Calculations on CaB4O7 in Pmn21 (at 600 K) with r2SCAN yield a third-order anharmonic force in classically sampled thermal configurations as a percent of the harmonic force of 14, a Γ_4ph as a percentage of Γ_total for heat-carrying phonons of 13 and a percent of lattice heat conduction due to interband phonon tunneling of 20.
Calculations on Tl3Cu2SnBr9 in P-3m1 with r2SCAN+rVV10 yield a Tl 6s electron count per atom (filled states) of 2.0, a Tl 6s-band center vs. EF (occupied states) of -4.69 eV, a Tl 6p electron count per atom (filled states) of 0.7, a Cu 3d electron count per atom (filled states) of 9.7, a Cu 3d-band center vs. EF (occupied states) of -1.78 eV and a Sn 5s electron count per atom (filled states) of 1.5.
With r2SCAN, we obtain for CaY5Mg4 in P4/mmm a bulk resistivity times mean free path along the axis where the product is largest of 54.7 ×10⁻¹⁶ Ω m² and a current spin polarization of -10 %.
With r2SCAN+rVV10, we obtain for FeIn3 in P4_2/mnm a volume of 21.4 A^3/atom.
Calculations on AgPb2Cl6 in P4_2/mnm with r2SCAN+rVV10 yield a ΔHf of -1.08 eV per atom.
With vdW-DF-C09, we obtain for CoPtSi2 in Pmc2_1 a volume of 13.3 A^3/atom.
With r2SCAN, we obtain for HfTiAg4 in P4/mmm a density of states at the Fermi energy of 0.34 per eV per atom.
With r2SCAN, we obtain for Ca2La3Si3O13 in P6_3/m a depth of the other spin channel's band edge below the valence band maximum of 0.03 eV and an energy of the other spin channel's band edge above the conduction band minimum of 5.26 eV.
Calculations on CuCo2(PO4)2 in P-1 (temperature: 600 K) with r2SCAN+U yield a frequency at 50% cumulative lattice thermal conductivity for 100 nm grains of 79 cm-1 and a frequency at 90% cumulative lattice thermal conductivity for 100 nm grains of 197 cm-1.
Calculations on CoSbS in Pca2_1 with HSE06 yield a calculated direct band gap of 1.52 eV, a calculated band gap with SOC of 1.27 eV and a calculated minimum direct band gap with spin-orbit coupling of 1.43 eV. In experiments on CoSbS (Pbca), the band gap is 0.69 eV (thermal gap from high-temperature resistivity, Arrhenius fit of resistivity) and the band gap is 0.69 eV (polycrystal, Arrhenius slope of the intrinsic resistivity above 700 K).
Calculations on La3YPt8 in R3m with r2SCAN yield an elastic constant C11 of 261 GPa, an elastic constant C12 of 117 GPa, an elastic constant C13 of 107 GPa, an elastic constant C33 of 270 GPa, an elastic constant C44 of 62.5 GPa and an elastic constant C14 of -13.0 GPa.
With r2SCAN, we obtain for tetragonal LaPt2Ge2 a width of the photon-energy range with hyperbolic dispersion of 0.00 eV and a mean imaginary dielectric constant ε₂ due to interband transitions at wavelengths of 800 to 2500 nm of 33.
Calculations on TiCuNi3Al in Amm2 with r2SCAN yield a volume of 12.0 A^3/atom.
Calculations on Ag2AuSiS4 in I-42m with r2SCAN (remark: metallic, and in good metals electrons carry most of the heat) yield a ratio of bulk to shear moduli (K/G) of 4.10, a longitudinal elastic wave velocity (vl) of 4.08 km/s, a transverse acoustic velocity of 1.75 km/s, a Debye velocity of 1.98 km/s, a Debye temperature θD of 212 K and a glass limit of κ_lat of 0.55 W m-1 K-1.
Calculations on HfTi5Ge4 in P4/m with SCAN (remark: doubtful: it includes the strain energy of another functional's geometry) yield a ΔHf of -0.73 eV per atom.
With r2SCAN, we obtain for Mg4NiAg2 in R-3m an ε2 at 0.5 eV excluding the intraband (Drude) term of 57, an ε2 at 0.75 eV excluding the intraband (Drude) term of 38, an ε2 at 1 eV excluding the intraband (Drude) term of 48, an ε2 at 1.25 eV excluding the intraband (Drude) term of 36, an ε2 at 1.5 eV excluding the intraband (Drude) term of 24 and an ε2 at 2 eV excluding the intraband (Drude) term of 14.
Calculations on ordered Ba0.5Sr0.5Al2O4 in Imm2 with derived from diffusion Monte Carlo on cohesion (with LDA's fixed nodes) and from the RPA on formation and cohesion (on r2SCAN's orbitals) yield a cohesive-energy deficit in the random-phase approximation (RPA) of 0.26 eV per atom.
Calculations on CsCl-type CoSi in Pm-3m with HSEsol yield a magnetic moment of 0.47 μ_B/atom.
Calculations on Li8Mn5O10 in P1 with r2SCAN+U yield a magnetic moment of 0.00 μ_B/atom.
With r2SCAN with HSE06 band edges, we obtain for S at the N position in SrNH in Pnma (optimal growth conditions for forming the defect) (remark: further charges may be stable) an energy of formation for net charge -1 with the electron chemical potential at the VBM of 4.42 eV.
With HSE06, we obtain for a (110)-oriented La2NiO3F2 surface in Cccm (outermost layer half a layer of Ni, subsurface F, from the bulk band edges) a surface electron affinity (EA) of 0.74 eV.
Calculations on Ge2VO6 in P2_1/c with HSE06 yield a magnitude of the largest V magnetic moment within atomic spheres of 0.76 Bohr magnetons.
With r2SCAN, we obtain for Sn2GePb in I-42d (+0.75% [001] uniaxial strain) a cell parameter a of 6.440 Å, a c-axis length of 12.88 Å, a crystallographic density Dx of 6.432 g/cm^3, a mean nearest-neighbour (NN) spacing of 2.735 Å, a smallest first-neighbour distance of lead of 2.910 Å and a longest Pb bond length in the first coordination shell of 2.910 Å.
Calculations on Mg8Ti4C2O9N in P-3m1 with r2SCAN, from the optical spectrum yield a plasma frequency of the Drude term of 2.97 eV.
With PBEsol, we obtain for A-type Y2O3 (+2.25% [1-100] uniaxial strain) a calculated energy band gap of 4.10 eV. In the lab, unstrained Y2O3 (Ia-3) shows a band gap of 5.6 eV (approximate value).
Calculations on La2MnPt3Si4 in P-4m2 with r2SCAN yield a Mn NQCC (absolute value) of 19.8 MHz and a highest ν_NQR(Mn) of 5.64 MHz.
Calculations on V5Fe5Si6 in Amm2 with r2SCAN yield a magnetic moment of 0.30 μ_B/atom.
With r2SCAN, we obtain for NiGeTe in P2_1/c a R(450 nm) of 59 %, a R(550 nm) of 60 %, a R(633 nm) of 57 % and a R(650 nm) of 57 %.
Calculations on Sr4PbSe5 in I4/m with r2SCAN+rVV10 yield a distance to the convex hull of 4 meV per atom, a cohesion energy of 4.48 eV per atom, a crystallographic density Dx of 5.24 g/cm^3 and a SOC-corrected formation energy of -2.017 eV per atom.
With HSE06, we obtain for Tl3AgS2 in C2/m a calculated energy band gap of 1.21 eV.
Calculations on CsAlSe2 in C2/c with r2SCAN yield an average distance from the Al site to its 4 nearest neighbors of 2.393 Å.
Calculations on ordered Ca4Sn0.5Ge0.5P in I4/mmm (at 1 gigapascals) with r2SCAN yield a wavenumber of the lowest-lying optical phonon at the Brillouin zone centre (negative if imaginary) of 78.71 cm-1.